Ca4CdO5 (space group I4/m, tetragonal) by r2SCAN meta-GGA => in-plane (ab) electron effective mass 0.43 m0, effective electron mass in the c direction 0.45 m0
CaY2TiO6 (space group R3, rhombohedral) by DFT (PBEsol) => calculated bandgap energy 3.6 eV
NaLa4As2Te3 (space group R-3m, rhombohedral) by r2SCAN meta-GGA => magnetization M 0.0 Bohr magnetons per atom
V6IrAl (space group Pm-3, cubic) by r2SCAN meta-GGA => N(EF) 0.86 per eV per atom
C12H28Cs2MgN12O22 (space group P-1) by r2SCAN+rVV10 => nearest-neighbour bond length d(O–H) 0.97 angstrom, nearest-neighbour bond length d(N–H) 1.03 angstrom, nearest-neighbour bond length d(C–O) 1.23 angstrom, nearest-neighbour bond length d(C–N) 1.34 angstrom, nearest-neighbour bond length d(Mg–O) 2.05 angstrom, nearest-neighbour bond length d(Cs–O) 2.98 angstrom
LaRu2Al10 (space group Cmcm, orthorhombic) by r2SCAN meta-GGA => bulk modulus B 119 GPa
ZrRhAl2 (space group P4/mmm, tetragonal), neutral vacant aluminum site, 32-site supercell, all Δμ = 0 relative to the elemental phases by DFT (PBEsol) => ΔEf 3.0 eV
K2Na4Be2O5 (space group P4_2/mnm, tetragonal) by r2SCAN meta-GGA => shear modulus G 20 GPa, Young's modulus 53 GPa
LaBi2TaO7 (space group Imma) by r2SCAN meta-GGA => average Bader charge of La 2.18 e, average Bader charge of Bi 1.98 e, average Bader charge of Ta 3.04 e, average Bader charge of O -1.31 e
C19H15N3OS (space group P2_1, monoclinic) by r2SCAN+rVV10 => conduction-band effective mass 11.00 m0
ZrGa2/InP(001) metal-semiconductor junction by r2SCAN meta-GGA => interfacial energy 0.45 J/m²
disodium cyanamide (space group C2/m, monoclinic) by r2SCAN+SOC => valence-band spin splitting 0.00 meV, spin-splitting parameter α of the valence band 0.00 eV Å, energy separation of the spin-split conduction bands 0.00 meV, conduction-band spin-splitting coefficient α 0.00 eV Å
silver indium selenide (space group R-3m, rhombohedral), electrons in the conduction band by HSE06+SOC => thermopower at 300 K for a doping level of 1e+18 cm⁻³ -26 uV/K, thermopower at 300 K for a doping level of 1e+19 cm⁻³ -213 uV/K, thermopower at 300 K for a doping level of 1e+20 cm⁻³ -108 uV/K
Ag2TeO4 (space group C2/m) by r2SCAN meta-GGA => O 2p electron count per atom (filled states) 5.0, normalized first moment of the occupied O 2p projected density of states about EF -3.88 eV
RbLuBeF6 (space group P2_1/m, monoclinic) by r2SCAN meta-GGA => density-of-states mass of conduction electrons 0.56 m0, effective density of states in the conduction band at 300 K 1.1e+19 cm⁻³, energy of the next conduction band above the lowest one 0.95 eV, valence-band hole effective mass 32 m0, mh* (DOS) 19 m0, effective density of states in the valence band at 300 K 2.1e+21 cm⁻³
TbRu3B2 (space group P6/mmm, hexagonal) by r2SCAN meta-GGA => C11 379 GPa, C12 190 GPa, C13 147 GPa, C33 413 GPa, C44 120 GPa
Sr5Si3H (space group I4/mcm, tetragonal) by r2SCAN meta-GGA => (ρλ)_max (worst transport axis) 106 ×10⁻¹⁶ Ω m², transport spin polarization -83 %
Al2S3, Zn substituting for Al (6-fold site) in a sheet, 1 in 8 by r2SCAN meta-GGA => M_tot per cell 1 μ_B, max. atomic spin moment ms 0.227 μ_B
SrZn2In2 (space group I4/mmm, tetragonal) by r2SCAN meta-GGA => average Bader charge of Sr 1.38 e, average Bader charge of Zn -0.21 e, average Bader charge of In -0.48 e
CaPdScO4 (space group C2/c) by HSE06 hybrid DFT => calculated minimum direct band gap 2.24 eV
L12 TiPt3, uniaxially strained by -0.5% along [001] by HSE06 hybrid DFT => atomic volume 15 Å³/atom; vs expt.: unstrained TiPt3 (Pm-3m): volume 14.80 Å³/atom (diffraction)
BaCu3NbO5 (space group C2/m, monoclinic) by r2SCAN meta-GGA => density 5.81 g/cc, formation energy ΔEcp relative to the most competing phases 100 meV per atom, energy of cohesion 5.32 eV/atom
VFe4Co (space group P3m1, trigonal) by r2SCAN meta-GGA => density 7.75 g/cc, formation energy ΔEcp relative to the most competing phases 25 meV per atom, energy of cohesion 4.80 eV/atom, DOS at the Fermi level 0.42 per eV per atom
MgHgSi2P4 (space group I-4) by a photovoltaic cell's simulation (drift-diffusion, with HSE06's gap and AMSET on r2SCAN's bands) => laser power converter efficiency at a wavelength of 638 nm 0.00 %
V3Si/ZnO(10-10) metal-semiconductor junction by r2SCAN meta-GGA => interfacial energy 1.09 J/m²
Ba2Ga2TaNbO10 (space group P-1, triclinic), +2.4% isotropic strain within the (001) plane by r2SCAN meta-GGA => static k value 29
Pd6Au5In (space group Cmmm, orthorhombic) by r2SCAN meta-GGA => (ρλ)_max (worst transport axis) 14.8 ×10⁻¹⁶ Ω m²
tantalum pentoxide (space group Pbam, orthorhombic) by r2SCAN meta-GGA => conduction-band effective mass 0.73 m0
LaScAg2Cd2As4 (space group P3m1) by PET-OMAD-S (machine-learned potential) => atomic volume 22 Å³/atom
CdZnSeS (space group P3m1, trigonal) by r2SCAN meta-GGA => electron Fröhlich coupling constant 0.487, polaronic binding energy of a conduction electron 16 meV, m*_pol (electron) 0.16 m0, hole polaron coupling constant (Froehlich alpha) 1.15, binding energy of the hole polaron 38 meV, hole polaron effective mass 1.2 m0
ordered Hf1.5Zr0.5Rh (space group P4/mmm, tetragonal) by r2SCAN meta-GGA => R(450 nm) 44 %, R(550 nm) 59 %, R(633 nm) 63 %, R(650 nm) 63 %
SrPd4Au2 (space group I4/mmm, tetragonal) by HSE06 hybrid DFT => calculated bandgap energy 0.0 eV